DFT results

Compound; Symmetry; System; Theory; Remark; Calculated band gap [eV]; experimental value
CaHPZn; P3m1, trigonal; -; HSE06 hybrid DFT; -; 1.82; -
FLi; Fm-3m, cubic; +0.5% uniaxial strain along [001]; GW (G₀W₀@PBE); -; 13.49; unstrained FLi (Fm-3m): band gap 13.6 eV (direct, at zone centre)
Hg2(OH)F3·H2O; Pm, monoclinic; -; GW (G₀W₀@r²SCAN); -; 3.36; -
antifluorite Na2Se; Fm-3m; -; HSE06 hybrid DFT; -; 3.02; -
anti-CdI2-type Ag2O; -; on the lattice of Ag2F; RPBE; -; 0.00; unstrained Ag2O (Pn-3m): band gap 1.46 eV
β-BeO; -; +2.25% shear strain between [100] and [001]; r2SCAN meta-GGA; -; 8.04; "unstrained BeO (P63mc): band gap 10.59 eV (ground-state structure, not zinc-blende; at Γ)"
BeZnO2; I-42d; (110) surface, 6.0 Å film; HSE06@PBE; -; 4.52; -
cubic CdSe; F-43m, cubic; -; GW (G₀W₀@PBE); -; 1.26; band gap 1.7 eV (sphalerite, 300 K, direct)
ordered In0.5Ga0.5S; P63mc, hexagonal; -; G0W0 with spin-orbit coupling; -; 2.41; -
zinc-blende AsGa; F-43m, cubic; +3% biaxial strain in the (001) plane; PBE+SOC; doubtful: so small a gap may close between the k-points; 0.04; unstrained AsGa (F-43m): band gap 1.42 eV (298 K, direct)
CsAl(SO4)2; P-3m1; -; HSE06 hybrid DFT; -; 7.59; -
Ta; Im-3m, cubic; at 12 GPa; WC; -; 0.00; Ta (Im-3m) at ambient pressure: band gap 0 eV (a metal, no gap)
BInN2; Aem2, orthorhombic; -; PBE0@PBE; -; 2.74; -
fluorite CdF2; Fm-3m; on the lattice of CaF2; GW (G₀W₀@PBE); -; 5.45; unstrained CdF2 (Fm-3m): band gap 7.8 eV (an indirect gap, at an unstated temperature)
Br6HgPb3; P21/m, monoclinic; -; HSE06 hybrid DFT; -; 2.87; -
MgS2; Pa-3, cubic; -; LAK; -; 3.21; -
B2CsO6Ta; P-62m, hexagonal; -; HSE06 hybrid DFT; -; 4.37; -
AsIn4PSb2; I-4, tetragonal; +1.5% biaxial strain in the (001) plane; r²SCAN+rVV10; -; 0.26; -
As2Si; Pbam, orthorhombic; -; HSE06+D3; -; 1.10; -
CsHg2Li3S4; P3m1, trigonal; -; HSE06 hybrid DFT; -; 1.76; -
AlGaSb2Sn; Pnma, orthorhombic; -; HSE06+D3; -; 0.87; -
As2SrTh; R-3m, rhombohedral; -; HSE06 with spin-orbit coupling; -; 0.63; -
Ho2MgO6Ti; P21/m, monoclinic; -; HSE06 hybrid DFT; 4f levels left out; 4.82; -
Br6Cs2Po; Fm-3m, cubic; -; HSE06 hybrid DFT; -; 3.16; -